Calculated properties

## cubic KTO
hybrid DFT (HSE06) results
calculated direct gap Eg^dir: 4.23 eV
calculated band gap with SOC: 3.44 eV
measured: smallest direct gap = 4.35 eV (single crystal, spectroscopic ellipsometry), band gap = 3.4 eV

## monoclinic lithium zinc germanate (#7)
r²SCANh results
calculated direct gap Eg^dir: 4.83 eV
calculated band gap with SOC: 4.83 eV
crystal density: 4.19 g/cm^3
formation energy with respect to competing phases: -37 meV atom⁻¹

## monoclinic C4H7N3O2S (#13)
hybrid DFT (HSE06) results
calculated direct gap Eg^dir: 4.19 eV
calculated band gap with SOC: 4.19 eV

## ZnVSi2O6 (C2/c)
hybrid DFT (HSE06) results
calculated direct gap Eg^dir: 2.57 eV

## orthorhombic BaMgS3Sr (#62)
hybrid DFT (HSE06) results
calculated direct gap Eg^dir: 3.29 eV
calculated band gap with SOC: 3.28 eV

## monoclinic BiKP2S6 (#4)
hybrid DFT (HSE06) results
calculated direct gap Eg^dir: 3.16 eV
calculated band gap with SOC: 2.32 eV
calculated direct band gap with SOC: 2.52 eV
measured: band gap = 2.3 eV (powder, 295 K, UV-vis diffuse reflectance), optical gap = 2.3 eV (give or take 0.1, at room temperature, by diffuse reflectance, on a powder)

## Cd2SiO4 (Fddd)
hybrid DFT (HSE06) results
calculated direct gap Eg^dir: 3.32 eV
calculated band gap with SOC: 3.21 eV

## RbCoZnH6 (P312)
DFT (r2SCAN) results
calculated direct gap Eg^dir: 2.27 eV